First-principles data

Formula  Symmetry  Functional  Remark  ΔEf [eV atom⁻¹]  experimental value
BaCa2PbCl8  No. 10  r²SCAN+rVV10  -  -2.45  -
In2B2O4SeS  No. 8  SevenNet-0 (machine-learned potential)  -  -1.64  -
BaSrNi  No. 12  r2SCAN meta-GGA  -  0.00  -
SrCuSb  No. 194  r²SCAN+rVV10  -  -0.83  -
HfZr2Ni4P4  No. 6  r2SCAN meta-GGA  -  -1.05  -
Y2PdAg3  Pmm2  r2SCAN meta-GGA  -  -0.40  -
Ag8SnSe6  No. 31  AM05  it relaxed far from the starting structure  -0.11  formation enthalpy -320 kJ/mol (from the EMF of concentration cells)
MgFe6P4  P-6m2  HSE06 hybrid DFT  -  0.08  -
Cd2Gd2NiPtGe4  No. 21  HSE06 hybrid DFT  -  -0.54  -
Ca6ZnAl2  Immm  r2SCAN meta-GGA  -  -0.13  -
Sr3Zn2Bi4  No. 12  r²SCAN+rVV10  -  -0.64  -
AgCu5F12  No. 2  r2SCAN meta-GGA  -  -1.74  -
Hg3Cd5S5Se3  No. 156  DFT-LDA  doubtful: it includes the strain energy of another functional's geometry  -0.46  -
Hf2NbC3  P-3m1  r²SCAN+SOC  -  -1.01  -
spinel Si3N4  -  r2SCAN meta-GGA  -  -1.12  formation enthalpy -776 kJ/mol (powder, oxide melt drop solution calorimetry)
ordered Ti3Sn0.0625Si0.9375  No. 187  r2SCAN meta-GGA  -  -0.46  -
In3TiRh4  No. 123  r2SCAN meta-GGA  -  -0.64  -
BeB2  No. 166  r2SCAN meta-GGA  -  0.07  BeB2 (phase not stated): formation enthalpy -15.5 kcal/mol (298 K)
Ba2AuGa2  No. 15  r2SCAN meta-GGA  -  -0.57  -
Co4NiCu3  No. 166  r2SCAN meta-GGA  -  0.11  -
Ag2GaAlTe4  No. 82  HSE06+D3  -  -0.35  -
B2 ScRu  -  HSE06+D3  -  -0.74  formation enthalpy -89 kJ/mol, or -0.461 eV per atom (by direct synthesis calorimetry)
Ti2Ni2Sb  P4/mbm  r2SCAN meta-GGA  -  -0.44  -
SrCa3Ag6In2  No. 160  r2SCAN meta-GGA  -  -0.33  -
Fe2Pt3Co  No. 123  AM05  doubtful: it includes the strain energy of another functional's geometry  -0.14  -
Sr3Pd4Bi2Sb2  No. 164  r2SCAN meta-GGA  -  -0.77  -
Y3CoZn  No. 2  r2SCAN meta-GGA  -  -0.14  -
Pd3TeS3Se2  No. 156  r²SCAN+rVV10+SOC  -  -0.31  -
Ti2Co2Pd  P4/mbm  MACE-MPA-0 (machine-learned potential)  -  -0.42  -
Ca4TeSF4  C2/m  MS1  doubtful: it includes the strain energy of another functional's geometry  -3.09  -
Ge2MoTe4  C2/m  MS2  doubtful: it includes the strain energy of another functional's geometry  0.05  -
Ti3Pd4Au  No. 51  r2SCAN meta-GGA  -  -0.54  -